DFT results

With EAM (force field), we obtain for Co<sub>2</sub>NiCu (P2/m) a VRH shear modulus G of 68.78 GPa, an aggregate Young's modulus Y (VRH) of 181.5 GPa, a Poisson's ratio (Hill) of 0.319, a polycrystalline longitudinal elastic wave velocity v<sub>l</sub> of 5.402 km s⁻¹, a shear sound speed (polycrystalline) of 2.784 km s⁻¹ and a Debye temperature Θ<sub>D</sub> from the average sound velocity of 414.4 K.

With PBE, we obtain for zinc blende gallium monophosphide (F-43m) a volume per atom of 21.3 Å3/atom. In experiments on it, the volume is 20.24 Å³/atom (diffraction).